First-principles data

formula  symmetry  theory  band gap E_g including spin-orbit coupling (r2SCAN) [eV]  lab value
LaAgSe2  R-3m  r²SCAN + SOC  2.17  -
BaTe2O6  Cmcm  r²SCAN + SOC  2.52  -
RbHg3Br7  C2/m  r²SCAN + SOC  2.02  -
TaOBr3  C2/m  r²SCAN + SOC  2.54  -
gallium sesquitelluride  Cc  r²SCAN + SOC  0.80  Ga2Te3 (defect zincblende, F-43m): band gap = 1.35 eV
Na2UO2Se2  C2/m  r²SCAN + SOC  0.82  -
scheelite-type strontium chromate(VI)  -  r²SCAN + SOC  2.72  SrCrO4 (P21/c): band gap = 2.44 eV (powder, UV-visible diffuse reflectance)
C6H7BrO3  P212121  r²SCAN + SOC  4.42  -
C6H4N2O7U  P2_12_12_1  r²SCAN + SOC  2.38  -
YAgBi2S5  Cmc2_1  r²SCAN + SOC  0.67  -
Ba2PtUS6  I4/m  r²SCAN + SOC  0.59  -
Mg2AlTaN4  Pmn2_1  r²SCAN + SOC  3.86  -
NaMgSb  P4/nmm  r²SCAN + SOC  1.30  -
C19H15BrN2O  P-1  r²SCAN + SOC  1.81  -
Sc2Ni2BiSb  Pm  r²SCAN + SOC  0.25  -
SrMgBiF  P4/nmm  r²SCAN + SOC  0.75  -
K5NpO4(O2)2  I-4  r²SCAN + SOC  1.19  -
Ru2As3P  Pm  r²SCAN + SOC  0.47  -
Ba3S4Br2  C2/c  r²SCAN + SOC  2.54  -
La6Ge3Se14  P3  r²SCAN + SOC  1.31  -
C15H13FN2O3  P-1  r²SCAN + SOC  3.17  -
C4H9NOS2  P-1  r²SCAN + SOC  4.66  -
Sr2CaI6  C2/m  r²SCAN + SOC  3.74  -
FrRb2Au3  P4/mmm  r²SCAN + SOC  0.73  -
SrAl2Te4  P4/nbm  r²SCAN + SOC  1.68  -
Sr2YGaTe5  Cmc2_1  r²SCAN + SOC  0.64  -
ThSn2F8  C2/m  r²SCAN + SOC  4.70  -
Pb3WO6  P2_1/c  r²SCAN + SOC  2.30  -
Cs2NaVSe4  P2_1/m  r²SCAN + SOC  1.44  -
Li2TlI2Br  P-4m2  r²SCAN + SOC  2.59  -
Rb2CaSn2Se4  C2/m  r²SCAN + SOC  0.97  -
C3H14FInN2O6P2  P-1  r²SCAN + SOC  5.71  -